Volume, by material and method

SrIn2O4 (Pnma): calculated: PBE0 13.22 Å³/atom; DFT (r2SCAN) 13.29 Å³/atom; DFT-PBEsol 13.2 Å³/atom | lab: 13.10 Å³/atom (diffraction)
RbAgO (I4/mmm): calculated: DFT (LDA) 22.7 Å³/atom; hybrid DFT (HSE06) 25.02 Å³/atom; r2SCAN+rVV10 23.68 Å³/atom | lab: 23.74 Å³/atom (diffraction)
C6H10Cl2N2 (P-1): calculated: r2SCAN+rVV10 9.8 Å³/atom | lab: 10.32 Å³/atom (293 K, diffraction)
La2Pd2O5 (P42/m): calculated: DFT-PBEsol 13.7 Å³/atom; DFT (r2SCAN) 14.07 Å³/atom; DFT-PBE 14.32 Å³/atom | lab: 14.05 Å³/atom (diffraction)
Pb2V3O9 (P1): calculated: r2SCAN+U 13.64 Å³/atom | lab: 13.55 Å³/atom (293 K, diffraction)
K3Ag(SCN)4 (P21/c): calculated: DFT (r2SCAN) 21.91 Å³/atom | lab: 21.78 Å³/atom (293 K, diffraction)
C4H8CuN2O6 (P21/c): calculated: r2SCAN+rVV10 10.24 Å³/atom; r2SCAN+U+rVV10 10.27 Å³/atom | lab: 10.68 Å³/atom (298 K, diffraction)
GdNi3Al9 (R32): calculated: PBE+U 16.27 Å³/atom; DFT (r2SCAN) 15.97 Å³/atom | lab: 16.26 Å³/atom (diffraction)
YPb3 (Pm-3m): calculated: DFT (LDA) 26.74 Å³/atom; DFT-PBE 29.39 Å³/atom; DFT (r2SCAN) 28.71 Å³/atom | lab: 27.89 Å³/atom (diffraction); 28.05 Å³/atom (diffraction)
Cs4Hf3Se14 (C2/c): calculated: r2SCAN+rVV10 31.69 Å³/atom | lab: 31.74 Å³/atom (153 K, diffraction)
K2ZnSi2O6 (C2221): calculated: DFT (r2SCAN) 14.25 Å³/atom; r2SCAN+rVV10 13.98 Å³/atom; DFT (LDA) 13.5 Å³/atom | lab: 14.29 Å³/atom (293 K, diffraction)
Cs2Pt3S4 (Fmmm): calculated: hybrid DFT (HSE06) 27.96 Å³/atom; DFT-PBE 28.69 Å³/atom; DFT-PBEsol 26.41 Å³/atom | lab: 26.22 Å³/atom (diffraction)
C7H6N2S (P21/m): calculated: r2SCAN+rVV10 10.29 Å³/atom | lab: 10.90 Å³/atom (294 K, diffraction)
Pa3P4 (I-43d): calculated: DFT (r2SCAN) 20.37 Å³/atom | lab: 20.00 Å³/atom (diffraction)
BaAg (Pnma): calculated: DFT (r2SCAN) 36.14 Å³/atom; PET-OMAD-S (machine-learned potential) 33.94 Å³/atom; DFT-PBEsol 33.95 Å³/atom | lab: 35.86 Å³/atom (diffraction)
UO2(SeO4) (P21/c): calculated: DFT (r2SCAN) 15.72 Å³/atom; HSE06+D3 15.07 Å³/atom; r2SCAN+D4 15.16 Å³/atom | lab: 15.43 Å³/atom (diffraction)